Simulation summary

Bi2 La6 N1 O1 in Fm-3m by r²SCAN+rVV10 => ħω_p (intraband, unscreened) 4.87 eV, position of the lowest plasmon resonance 7.21 eV, plasmonic FOM (−Re ε/Im ε) at 633 nm 0.06, opaque-surface solar absorptance α_sol 45 %, VLT (10 nm film) 56 %, mean imaginary part of the interband dielectric function from 800 to 2500 nm 21
C6 Li1 in R-3m by r²SCAN => K0 160 GPa
Si1 Zn2 in Fm-3m by HISS => calculated E_gap 0.00 eV
Ag1 Cl6 Tl1 Zr1 in P-31c by HSE06 => calculated Eg (direct) 3.58 eV, calculated electronic band gap Eg with SOC included 3.37 eV, calculated Eg^dir (with SOC) 3.51 eV
Co2Ni6Cu2H5 in P-3m1, double counting: fixed, bands: r2scan, kelvin: 600 by r²SCAN+DMFT at 600 K with a fixed double counting => DMFT magnetic-ion character of the band-edge states (lesser of the two edge values, 0 if there is no gap or a broad band defines it) 0.00 %
Al1 La2 Pt4 Si3 in P-4m2 by r²SCAN => formation energy from the elements -1.20 eV/atom
Ba1 O8 Os2 in C2/m by r²SCAN+rVV10 => net magnetic moment μ 0.00 μB/atom
Bi1 Mg1 Mn1 in P2_1/m by r²SCAN => net magnetic moment μ 0.00 μB/atom
Au6 Cs4 S5 in P31m by r²SCAN+rVV10 and r²SCAN => square of the largest thickness-shear coupling factor k 0.2 %, maximum e31,f of a clamped film 0.06 C/m2, (e31,f²/ε)_max 0.06 GPa
Dy1 Ni4 P2 in P4_2/mnm by r²SCAN => K0 185 GPa
Cu2 Nb8 O21 in C2/m by r²SCAN shifted to the HSE06 gap => calculated energy difference ΔE (absorption onset minus band gap) 0.06 eV, optical absorption edge at 10 μm⁻¹ (direct transitions only) 2.27 eV, direct optical absorption coefficient α at λ = 589 nm 0.00 per μm, ideal solar cell efficiency for a 0.5 μm thick absorber with direct absorption only 18.6 %
Ga2 Se4 Zn1 in P-42m by r²SCAN => K0 50 GPa; vs experiment: Ga2 Se4 Zn1 (defect stannite, I-42m): bulk modulus = 47 GPa (powder, 300 K, high-pressure X-ray diffraction)